Calculated properties

[HSE06] Br16Cd9 [No. 148]: calculated least direct gap = 1.42 eV
[HSE06] MoO7SZn2 [No. 4]: calculated least direct gap = 5.05 eV, density = 3.50 g/cm³, energy above competing phases = 65 meV/atom
[HSE06] F6Ho6N6W [No. 148] (remark: 4f levels left out): calculated least direct gap = 2.99 eV
[HSE06] OsTe2Cl12 [P-1]: calculated least direct gap = 1.37 eV
[HSE06] Cu2MgMn3O8 [No. 212]: calculated least direct gap = 0.82 eV
[HSE06] S4Ti2V [No. 12]: calculated least direct gap = 0.87 eV
[r2SCAN+U] Cu2Nd2O5 [No. 55] (remark: 4f levels left out): calculated least direct gap = 1.81 eV
[r2SCANh] O4SeTe [No. 46]: calculated least direct gap = 4.31 eV, calculated band gap with spin-orbit coupling = 4.02 eV, density = 4.78 g/cm³, energy above competing phases = -12 meV/atom [experimental value: O4SeTe (Cc): density = 4.927 g/cm³ (X-ray diffraction)]
[HSE06] GaLiSSe [No. 9]: calculated least direct gap = 3.62 eV, calculated band gap with spin-orbit coupling = 3.58 eV
[HSE06] C5H3NO5 [No. 15]: calculated least direct gap = 3.30 eV, calculated band gap with spin-orbit coupling = 3.30 eV
[r2SCAN+U] Ti2O3 [Cc]: calculated least direct gap = 1.21 eV
[QSGW] scheelite O4SrW [No. 88], single point on the r2SCAN geometry: calculated least direct gap = 8.24 eV
[HSE06] Br2F2Pt [No. 53]: calculated least direct gap = 2.01 eV, calculated band gap with spin-orbit coupling = 1.70 eV
[HSE06] Cl4HgPbTl2 [No. 12]: calculated least direct gap = 3.07 eV, calculated band gap with spin-orbit coupling = 2.06 eV, calculated least direct gap with spin-orbit coupling = 2.71 eV
[HSE06] CdO6ReSr2 [No. 12]: calculated least direct gap = 1.48 eV
[r2SCAN0] cubic double perovskite AlNbO6Sr2: calculated least direct gap = 5.73 eV
[HSE06] Mg2SeTe [No. 160]: calculated least direct gap = 2.63 eV, calculated band gap with spin-orbit coupling = 2.34 eV, calculated least direct gap with spin-orbit coupling = 2.34 eV
[r2SCAN] K2RhS2 [No. 71]: calculated least direct gap = 0.29 eV
[HSE06] BaO6SnTe [No. 163]: calculated least direct gap = 4.66 eV, calculated band gap with spin-orbit coupling = 4.63 eV, calculated least direct gap with spin-orbit coupling = 4.64 eV
[HSE06] Ni2O16P4Sr2Zn [No. 1]: calculated least direct gap = 1.45 eV
[HSE06] Br6LiNaTh [No. 163]: calculated least direct gap = 5.39 eV, calculated band gap with spin-orbit coupling = 5.28 eV, calculated least direct gap with spin-orbit coupling = 5.32 eV
[HSE06] Be2F8K2Sr [No. 166]: calculated least direct gap = 9.76 eV, calculated band gap with spin-orbit coupling = 9.68 eV
[HSEsol] Cl6Cs2InSb [No. 225]: calculated least direct gap = 0.90 eV, calculated band gap with spin-orbit coupling = 0.52 eV, density = 3.47 g/cm³, energy above competing phases = 131 meV/atom
[r2SCAN+U+rVV10] Ba2Ni3O9Sr [No. 167]: calculated least direct gap = 1.06 eV
[r2SCAN+rVV10] Ba3SeTe2 [No. 164]: calculated least direct gap = 2.26 eV, calculated band gap with spin-orbit coupling = 1.68 eV
[HSE06] CuH2O6Se2 [No. 14]: calculated least direct gap = 4.34 eV
[HSE06] GeLa2O2S3 [No. 62]: calculated least direct gap = 3.74 eV, calculated band gap with spin-orbit coupling = 3.46 eV
[r2SCAN+rVV10] Ba2RbS5U [No. 71]: calculated least direct gap = 1.27 eV, calculated band gap with spin-orbit coupling = 0.94 eV
[HSE06] BCl2KO3Zn2 [No. 155]: calculated least direct gap = 5.97 eV, calculated band gap with spin-orbit coupling = 5.59 eV [experimental value: optical gap = 6.42 eV (UV absorption edge)]
[GW (G₀W₀@r2SCAN)] C6H12N6O10Zn [No. 2]: calculated least direct gap = 5.57 eV, quasiparticle weight at valence top = 0.79, quasiparticle weight at conduction bottom = 0.80, calculated band gap with spin-orbit coupling = 5.55 eV, calculated least direct gap with spin-orbit coupling = 5.57 eV
[HSE06] As4Cu2Mg2Sr3 [No. 164]: calculated least direct gap = 1.25 eV, calculated band gap with spin-orbit coupling = 0.96 eV
[r2SCAN+rVV10] CrKRbS3 [No. 15]: calculated least direct gap = 0.59 eV